First-principles data

According to DFT (PBEsol), VPt2Al4 intermetallic (space group #166) (remark: not the ground state) has an atomic volume of 15.3 Å3/atom.
According to r²SCAN with HSE06 band edges, the Nb vacancy (V_Nb) in B-niobia (space group #15) (remark: further charges may be stable) has an E_ZPL (electron capture, initial charge 0) of 2.43 eV and a relaxation energy E_rel (electron capture, initial charge 0) of 2.32 eV.
At the r²SCAN-L level, AgAuCu4 intermetallic (space group #12) (ε_[010] = -1.5%, uniaxial) shows an average DOS within approximately ±0.4 eV of the Fermi level of 0.278 states/eV per atom.
At the r²SCAN+D3(BJ) level, Hf2ZrSe4Te2 (space group P3m1) shows a softest optical mode frequency at q = 0 (negative if unstable) of 17.29 1/cm.
According to r²SCAN+U+rVV10 shifted to the HSE06 gap, the copper manganese bromide CuMn5Br12 (space group #12) has a calculated onset energy in excess of the band gap E_g of 0.07 eV, an absorption threshold for vertical transitions at α = 10 μm⁻¹ of 1.83 eV, a direct-transition absorption coefficient α(589 nm) of 6.9 per μm and an ideal solar conversion efficiency of a 0.5 micron thick PV cell without phonon-assisted absorption of 26.5 %.
According to r²SCAN with independent particles and HSE06's gap, where absorption reaches 1 per μm, the yttrium gallium oxide Y3GaO6 (space group #36) (remark: by direct transitions alone, 0.25 eV above the indirect gap) has a photon energy at which the absorption coefficient reaches 1 μm⁻¹ of 5.69 eV.
According to r²SCAN shifted to the HSE06 gap, Na2Nb2O5Cl2 (space group #139) has a n(E ⊥ c) at 589 nm of 2.18 and a refractive index n in the crystallographic c direction at λ = 589 nm of 2.02.
At the DFT (PBEsol) level, FeAl (space group Cmcm) shows an average DOS within approximately ±0.2 eV of the Fermi level of 0.558 states/eV per atom, an average Fermi velocity of 3.443 10⁵ m/s, an electron spin polarization in an energy window around E_F of -31.26 % and a maximum atom-resolved spin moment of 1.690 μ_B. In the lab, FeAl (Pm-3m) shows an ordered moment of 0 μB (for Fe).
At the r²SCAN with HSE06 band edges level, a substitutional Na impurity at the Ca site (Na_Ca) in scheelite-type calcium selenate shows an emission bandwidth at 300 K for electron capture by a center of charge 0 of 0.75 eV.
According to r2SCAN meta-GGA, Ho2CF2 (space group #164) has a K/μ of 1.65, a P-wave velocity V_P of 5.22 km/s, a transverse acoustic velocity of 3.02 km/s, an average sound velocity of 3.35 km/s, a Debye temperature T_D of 411 K and a minimal lattice thermal conductivity (k_min) of 1.1 W m⁻¹ K⁻¹.
At the HISS level, Ti3InGa2 intermetallic (space group #123) shows an average DOS within approximately ±0.2 eV of the Fermi level of 0.365 states/eV per atom.
At the HSE06 hybrid DFT level, a substitutional S impurity at the Cl site (S_Cl) in orthorhombic CsAgCl2 (4c position, (x, y, z) = (0, 0.72, 0.25)) (remark: further charges may be stable) shows an acceptor ionization energy (-/0) of 1.21 eV and a (-/0) charge transition level below the CBM of 2.58 eV.
At the r²SCAN+rVV10 level, C21H44LiN3Si2 (space group #1) shows a K/μ of 1.87, a P-wave velocity V_P of 3.73 km/s, a transverse acoustic velocity of 2.09 km/s, an average sound velocity of 2.32 km/s, a Debye temperature T_D of 340 K and a minimal lattice thermal conductivity (k_min) of 1.1 W m⁻¹ K⁻¹.
At the r2SCAN meta-GGA level, the (001) surface of gold gallium selenide AuGaSe2 (space group #5) (remark: may be polar) shows a surface energy σ of 0.86 J/m².
At the r2SCAN meta-GGA level, the cerium manganese sulfide Ce8MnS17 (space group #12) shows an E_f of -1.97 eV per atom.
At the r2SCAN meta-GGA level, CuAl5Se8 (space group C2) shows a C44 of 37.6 GPa, a C55 of 17.0 GPa, a C66 of 38.0 GPa, a C15 of 0.4 GPa, a C25 of 0.0 GPa and a C35 of -0.2 GPa.